The electron affinity of lanthanum is 0.56 eV. The element sodium has an electron affinity of 0.55 eV. The element boron has an electron affinity of 0.28 eV. Tables give the electron affinity of europium as 0.12 eV.